Simulation summary

Within r²SCAN+rVV10, I4/mmm Sr4As2O(001) on R-3c AlF3(01-12) is found to have an interface separation energy of 0.65 J m-2, a minimum interfacial distance of 2.36 angstrom and an interfacial dipole of -0.78 eV.
Within r²SCAN, the Si (110)–C49-TiSi2 interface, with segregated As is found to have an areal energy density of the interface of 1.21 J m-2.
ScBiO3 (space group P-3m1) was studied in MACE-MPA-0 (machine-learned potential), where its cell volume per atom equals 13.7 A^3/atom. As measured, ScBiO3 (C2) has a volume of 13.73 Å³/atom (diffraction).
Zr5Al2SiN (space group No. 12) was studied in PBEsol, where its magnetization M equals 0.00 μB per atom.